At the hybrid DFT (HSE06) level, chalcopyrite CuInTe2 shows a calculated Eg^dir of 0.98 eV. Experiment gives it a band gap of 0.95 eV. At the DFT (r2SCAN) level, tetragonal Rb4Au2O in I4/mmm shows a calculated Eg^dir of 0.62 eV. According to hybrid DFT (HSE06), hexagonal LiZnSb in P63mc has a calculated Eg^dir of 1.06 eV. According to hybrid DFT (HSE06), anti-Ruddlesden-Popper Na4OI2 has a calculated Eg^dir of 3.74 eV.